Fe6RhIr in P4/mmm / r2SCAN / ε_2^inter(3 eV) 18 / ε_2^inter(5 eV) 7.1
LaH2(111) deposited on Mg4Nb2O9(0001) / r2SCAN+rVV10 / shortest interatomic distance across the interface 2.23 angstrom / interfacial dipole energy -1.08 eV
(01-15) Sc4S surface in R-3m, Sc-terminated, with Sc2S beneath / r2SCAN / outward displacement of the outermost Sc atoms relative to the slab centre -0.06 angstrom
La5Y11O24 in P1 / r2SCAN (remark: signs depend on the cell's orientation) / piezoelectric constant e31 0.04 C/m² / piezoelectric constant e32 0.07 C/m² / piezoelectric constant e33 0.14 C/m² / piezoelectric constant e34 -0.07 C/m² / piezoelectric constant e35 -0.04 C/m² / piezoelectric constant e36 0.00 C/m²
CuInI3Br in P1 / HSE06 / calculated band gap E_g 2.45 eV
Cu2MgSnTe4 in I-4, calculated at 300 K / r2SCAN+rVV10 / ω at 50% κ_ph accumulation (100 nm grains) 39 1/cm / ω at 90% κ_ph accumulation (100 nm grains) 80 1/cm
Na3TeF in Pm-3m / phonons at Γ and the response to a field (r2SCAN+rVV10) / static dielectric constant ε_s (AMSET input) 8.8 / effective energy of the polar optical phonons 30 meV
Mn5Nb(PO4)6 in P1 / r2SCAN+U / V_zz at the Nb nucleus 5.43 ×10²¹ V/m² / η of the EFG at Nb 0.41 / magnitude of the Nb quadrupole coupling constant 42.0 MHz / highest Nb NQR frequency 6.90 MHz
pyrite-type SiP2 in Pa-3 / r2SCAN / √⟨u²⟩ per Cartesian component for Si at 0 K 0.048 angstrom / √⟨u²⟩ per Cartesian component for P at 0 K 0.044 angstrom
Cs4PbCd3Cl12 in Im-3m / r2SCAN+rVV10 shifted to the HSE06 gap / refractive index in the long-wavelength limit 1.84 / electronic dielectric constant 3.37 / index of refraction at 589 nm 1.88 / V-number 23 / direct absorption onset at α = 1 μm⁻¹ 4.29 eV / calculated E_onset − E_g 0.64 eV
C12H12N2O4 in Cc / r2SCAN+rVV10 / E_f -0.31 eV per atom
Ta2NbWRu2 in Cmmm, +3% strain applied along the [001] axis / PBEsol (remark: without LO-TO splitting) / highest-frequency Γ mode without LO–TO splitting 240 1/cm
RbLiBeTe2 in I-4m2 / r2SCAN+rVV10 / calculated minimum vertical gap between the valence and conduction bands 2.57 eV / calculated SOC-corrected band gap 2.26 eV
TiPdPtZn in I-4m2 / r2SCAN / bulk modulus B_0 192 GPa
UCo4B4 in P4_2/nmc / r2SCAN / worst-axis resistivity scaling figure of merit ρ_0 × λ 44.1 ×10⁻¹⁶ Ω m² / transport spin polarization P_t -45 %
chalcopyrite AgGaS2 / r2SCAN / C11 90.4 GPa / C12 60.6 GPa / C13 59.8 GPa / C33 79.4 GPa / C44 23.8 GPa / C66 33.0 GPa [expt.: C11 87.9 GPa (chalcopyrite, Brillouin scattering), C12 56 GPa (average of published measurements), C13 59.2 GPa (chalcopyrite, Brillouin scattering), C33 75.8 GPa (tetragonal, single crystal, 298 K), C44 24.1 GPa (tetragonal, single crystal, 298 K), C66 30.8 GPa (chalcopyrite, Brillouin scattering)]